* titanium orthosilicate (space group I4̄): rigid-ion Morse (force field) shear modulus (Hill average) 34.39 GPa, Young's modulus (Hill average) 93.32 GPa, Poisson's ratio (Hill average) 0.357, longitudinal speed of sound in a polycrystal 8.935 km/s, transverse speed of sound in a polycrystal 4.215 km/s, elastic Debye temperature 520.2 K
* RhRu₃ (space group P6̄m2): MACE-MPA-0 (machine-learned potential) shear modulus (Hill average) 191.8 GPa, Young's modulus (Hill average) 483.6 GPa, elastic constant C11 642.2 GPa, elastic constant C12 206.3 GPa, elastic constant C13 187.9 GPa, elastic constant C33 584.8 GPa
* antifluorite sodium oxide: GGA-PBEsol shear modulus (Hill average) 32.08 GPa, Young's modulus (Hill average) 78.86 GPa, elastic constant C11 107.8 GPa, elastic constant C12 18.92 GPa, elastic constant C44 25.73 GPa
* BeZnSeTe (space group R3m), -3% biaxial strain in the (0001) plane: GGA-PBEsol shear modulus (Hill average) 35.66 GPa, Young's modulus (Hill average) 92.44 GPa, elastic constant C11 132.9 GPa, elastic constant C12 52.28 GPa, elastic constant C13 41.40 GPa
* cubic gallium arsenide, at 6 GPa: PET-OMAD-S (machine-learned potential) shear modulus (Hill average) 38.79 GPa, Young's modulus (Hill average) 102.1 GPa, elastic constant C11 124.8 GPa, elastic constant C12 76.09 GPa, elastic constant C44 53.03 GPa, Poisson's ratio (Hill average) 0.316; vs experimental value: GaAs (F-43m) at ambient pressure: shear modulus = 47 GPa (polycrystal, 298 K), Young's modulus = 119 GPa (single crystal), C11 = 118.8 GPa (single crystal, 300 K), Poisson's ratio = 0.23; GaAs (zinc blende, F-43m) at ambient pressure: C12 = 53.8 GPa (300 K); GaAs (β-ZnS type, F-43m) at ambient pressure: C44 = 59.44 GPa (single crystal, 298 K)
* rock-salt sodium iodide, at 2 GPa: PET-OMAD-S (machine-learned potential) shear modulus (Hill average) 11.65 GPa, Young's modulus (Hill average) 30.30 GPa, elastic constant C11 56.22 GPa, elastic constant C12 9.95 GPa, elastic constant C44 7.07 GPa, Poisson's ratio (Hill average) 0.301; vs experimental value: NaI (Fm-3m) at ambient pressure: Poisson's ratio = 0.274 (298.15 K); NaI (NaCl structure, Fm-3m) at ambient pressure: Young's modulus = 21.85 GPa (polycrystal, 298 K, Voigt-Reuss-Hill average of single-crystal constants, from single-crystal elastic constants); NaI (NaCl type, Fm-3m) at ambient pressure: C12 = 9.15 GPa (single crystal, 298 K); NaI (cubic, Fm-3m) at ambient pressure: shear modulus = 8.5 GPa (polycrystal, 293 K); NaI (rocksalt, Fm-3m) at ambient pressure: C11 = 30.2 GPa, C44 = 7.34 GPa
* HfZr₂VN₄ (space group P4mm): MACE-MPA-0 (machine-learned potential) shear modulus (Hill average) 116.6 GPa, Young's modulus (Hill average) 302.5 GPa, elastic constant C11 420.3 GPa, elastic constant C12 184.8 GPa, elastic constant C13 153.1 GPa, elastic constant C33 419.5 GPa
* ordered Cd₀.₅Hg₀.₅Te (space group P4̄m2): GGA-PBEsol shear modulus (Hill average) 13.56 GPa, Young's modulus (Hill average) 36.68 GPa, highest zone-centre vibration of the computed cell 147.2 cm⁻¹, energy of mixing from CdTe and HgTe in the F-43m structure 4.623 meV/atom, Poisson's ratio (Hill average) 0.353, longitudinal speed of sound in a polycrystal 2.949 km/s
* cubic calcium fluoride: GGA-PBEsol shear modulus (Hill average) 42.08 GPa, Young's modulus (Hill average) 108.8 GPa, elastic constant C11 166.0 GPa, elastic constant C12 48.21 GPa, elastic constant C44 33.51 GPa; vs experimental value: shear modulus = 42.64 GPa (fluorite, single crystal, 293 K, Hill average from single-crystal constants, ultrasonic pulse), Young's modulus = 96 GPa, C11 = 164.4 GPa (cubic, single crystal, 298 K), C12 = 44.8 GPa (single crystal), C44 = 34.7 GPa (fluorite, single crystal, 293 K, ultrasonic)
* RbO3I (space group R3m): PET-OMAD-S (machine-learned potential) shear modulus (Hill average) 17.87 GPa, Young's modulus (Hill average) 43.20 GPa, elastic constant C11 54.76 GPa, elastic constant C12 14.27 GPa, elastic constant C13 11.28 GPa, elastic constant C33 41.74 GPa
* ordered Hg₀.₅Zn₀.₅S (space group R3m): GGA-PBEsol shear modulus (Hill average) 22.39 GPa, Young's modulus (Hill average) 60.39 GPa, elastic constant C11 96.67 GPa, elastic constant C12 47.38 GPa, elastic constant C13 48.36 GPa
* NaZnAs (space group P4/nmm): GGA-PBEsol shear modulus (Hill average) 23.66 GPa, Young's modulus (Hill average) 59.90 GPa, elastic constant C11 101.4 GPa, elastic constant C12 15.64 GPa, elastic constant C13 21.67 GPa